DFT results

Formula & Space group & System & Theory & Remark & Result & observed \\
\hline
tetragonal ordered Zr$_{1.5}$Ti$_{0.5}$Sb & P$\bar{4}$m2 & - & r2SCAN meta-GGA & - & density ρ 7.22 g cm⁻³; energy above the convex hull of competing phases 11 meV atom⁻¹; cohesive energy of the solid 5.21 eV atom⁻¹; DOS(E$_F$) 0.58 per eV per atom & - \\
WOSBr & C2 & - & r2SCAN+rVV10 & - & V/N 20.3 Å^3/atom & - \\
monoclinic LiLa$_2$VO$_6$ & P2$_1$/c & - & r2SCAN meta-GGA & - & density ρ 6.13 g cm⁻³; cohesive energy of the solid 6.31 eV atom⁻¹ & - \\
orthorhombic BiTeCl (bismuth telluride chloride) & Pnma & - & r2SCAN+rVV10 & - & E$_f$ -0.69 eV atom⁻¹ & BiTeCl (P63mc): formation enthalpy -165.2 kJ/mol, or -0.5709 eV/atom (298 K, from decomposition vapour pressure data) \\
rhombohedral K$_2$HfCl$_6$ (potassium hexachlorohafnate) & R$\bar{3}$ & - & r2SCAN meta-GGA & - & density ρ 3.05 g cm⁻³; energy above the convex hull of competing phases 6 meV atom⁻¹; cohesive energy of the solid 4.02 eV atom⁻¹ & - \\
tetragonal Mn$_2$Ni$_4$RhCu & I4/mmm & - & DFT (PBE) & - & density ρ 8.89 g cm⁻³; energy above the convex hull of competing phases 39 meV atom⁻¹; cohesive energy of the solid 4.59 eV atom⁻¹; DOS(E$_F$) 1.04 per eV per atom & - \\
monoclinic MnIn$_2$VI$_6$ & P2$_1$/c & - & r2SCAN+U+rVV10 & - & density ρ 5.31 g cm⁻³ & - \\
CeEuN2 & P4/mmm & - & r2SCAN meta-GGA & - & E$_f$ -1.47 eV atom⁻¹ & - \\
trigonal Th$_2$OCl & P$\bar{3}$m1 & - & r2SCAN+rVV10 & - & V/N 23.0 Å^3/atom & - \\
tetragonal ordered In$_{0.25}$Ga$_{0.5}$Al$_{0.25}$As & P$\bar{4}$m2 & lattice parameters set to InGa$_2$AlP$_4$ values & DFT (PBEsol) & doubtful & m$_e$* 0.31 m₀ & - \\
monoclinic Lu$_4$O$_5$S & C2/c & - & r2SCAN meta-GGA & - & E$_f$ -3.56 eV atom⁻¹ & - \\
tetragonal GdGa$_6$ & P4/nbm & - & r2SCAN meta-GGA & - & maximum local magnetic moment 7.13 μ_B; μ_0M_s 0.00 T; Fermi-level spin polarization magnitude 0.0 %; energy by which FM order is favored over the best competing order -12 meV per magnetic atom & - \\